{"compound": "Y6P2TeSe3", "space_group": "C2/m", "method": "r2SCAN meta-GGA", "stiffness coefficient c44 [GPa]": 76.9, "stiffness coefficient c55 [GPa]": 41.0, "stiffness coefficient c66 [GPa]": 37.9, "stiffness coefficient c15 [GPa]": 16.4, "stiffness coefficient c25 [GPa]": -9.0, "stiffness coefficient c35 [GPa]": -5.6}
{"compound": "Ca2Rh5GaP2", "space_group": "P4/mbm", "method": "r2SCAN meta-GGA", "free-carrier plasma energy without interband screening [eV]": 3.32, "minimum principal-axis bare plasma energy ħω_p,min [eV]": 1.90, "lowest bulk plasmon energy [eV]": 18.01, "solar absorptance of an opaque sample [%]": 46, "luminous transmittance T_lum for a 10 nm thin film [%]": 26, "hyperbolic bandwidth [eV]": 0.00}
{"compound": "tetragonal PdRhLaSb2", "space_group": "P4/nmm", "method": "r2SCAN meta-GGA", "main component V_zz of the EFG tensor at Pd [×10²¹ V/m²]": -1.68, "EFG asymmetry (Pd)": 0.00, "unsigned quadrupole coupling constant (QCC) of Pd [MHz]": 26.8, "highest Pd NQR frequency [MHz]": 8.03}
{"compound": "Pb3ZrTi2O9", "space_group": "Cm", "method": "r2SCAN meta-GGA", "effective e_33 along the optimum direction [C m⁻²]": 7.62, "piezoelectric voltage constant g_33 maximized over crystal orientation [mV m/N]": 215, "maximum k_t² [%]": 49.1, "k²_max (thickness-shear mode) [%]": 63.5}
{"compound": "Ba2MgP2", "space_group": "Cmc21", "system": "at 300 K", "method": "r²SCAN+rVV10", "v_median of heat carriers along the axis of smallest κ [km s⁻¹]": 1.8, "median phonon scattering time for heat-carrying modes in the direction of poorest heat conduction [ps]": 21}
{"compound": "monoclinic OsY2LiO6", "space_group": "P2_1/c", "method": "r2SCAN meta-GGA", "cohesive energy per atom with spin-orbit coupling (SOC) [eV per atom]": 6.19}
{"compound": "tetragonal HgRbCsTe", "space_group": "P4_222", "method": "GW (G0W0@r²SCAN)", "calculated band-gap energy [eV]": 2.91}
{"compound": "tetragonal ScInAs2O8", "space_group": "I-4m2", "method": "r2SCAN meta-GGA", "main component V_zz of the EFG tensor at Sc [×10²¹ V/m²]": 0.78, "EFG asymmetry (Sc)": 0.00, "unsigned quadrupole coupling constant (QCC) of Sc [MHz]": 4.16, "highest Sc NQR frequency [MHz]": 0.892, "main component V_zz of the EFG tensor at In [×10²¹ V/m²]": 2.45, "EFG asymmetry (In)": 0.00}
{"compound": "monoclinic GeSiS3", "space_group": "P2_1/c", "system": "at 300 K", "method": "r²SCAN+rVV10", "v_median of heat carriers along the axis of smallest κ [km s⁻¹]": 1.6, "median phonon scattering time for heat-carrying modes in the direction of poorest heat conduction [ps]": 29}
{"compound": "triclinic CuCaP2O7", "space_group": "P-1", "method": "r²SCAN+U", "energy above the convex hull [meV atom⁻¹]": 13, "ρ [g cm⁻³]": 3.63}
{"compound": "monoclinic Bi2CeLi3Se6", "space_group": "C2/m", "method": "r2SCAN meta-GGA", "total magnetic moment per atom [μB/atom]": 0.08}
{"compound": "tetragonal Al2Ag4La", "space_group": "I4/mmm", "method": "r2SCAN meta-GGA", "atomic volume [Å³/atom]": 19.3}
{"compound": "tetragonal CoPdHf", "space_group": "I4mm", "method": "r2SCAN meta-GGA", "ρ [g cm⁻³]": 12.10, "average nearest-neighbour interatomic distance [angstrom]": 2.708, "a [angstrom]": 3.265, "unit-cell edge length c [angstrom]": 8.855, "average distance from the Co site to its 10 nearest neighbors [angstrom]": 2.773}
{"compound": "anatase (titanium dioxide)", "system": "+1% uniaxial strain along [110]", "method": "DFT (PBEsol)", "lowest optical-branch frequency at the BZ center (negative for an imaginary mode) [cm⁻¹]": 127.5, "average κ_L at 300 K [W m⁻¹ K⁻¹]": 9.137, "lattice contribution to the thermal conductivity normal to the c axis at 300 K [W m⁻¹ K⁻¹]": 11.11, "lattice thermal conductivity κ_L along c at 300 K [W m⁻¹ K⁻¹]": 5.194, "average lattice thermal conductivity of the isotopically pure crystal at 300 K [W m⁻¹ K⁻¹]": 9.164, "experimental value": "TiO2 (I41/amd): thermal conductivity 13.9 W/(m K) (film, 345 nm, in the basal plane, 295 K, beam-offset time-domain thermoreflectance), thermal conductivity 4.3 W/(m K) (film, 345 nm, along c, 295 K, time-domain thermoreflectance); TiO2 (anatase, I41/amd): thermal conductivity 5.7 W/(m K) (300 nm polycrystalline sputtered film, through-thickness, electrical conductivity below 3 S/m, pulsed light heating thermoreflectance)"}
{"compound": "monoclinic Zn2Au3Ti4", "space_group": "C2/m", "method": "r2SCAN meta-GGA", "atomic volume [Å³/atom]": 16.2}
{"compound": "Ca3Pd2Ga3Ge", "space_group": "P-62m", "system": "(10-10) surface, 12.6 Å film", "method": "HSE12", "density of states within about 0.2 eV of the Fermi energy [states/eV per atom]": 0.309}